Calculated properties

compound  symmetry  functional  volume [Å³ per atom]  experiment
wurtzite boron phosphide  -  PBEsol  11.5  BP (F-43m): volume 11.68 Å³/atom (diffraction)
rock-salt hafnium monocarbide  Fm-3m, #225  PET-OMAD-S (machine-learned potential)  12.2  -
BeCuMg  Imma, #74  PBE  13.0  -
ReVO₆  P2₁, #4  r2SCAN+rVV10  11.9  -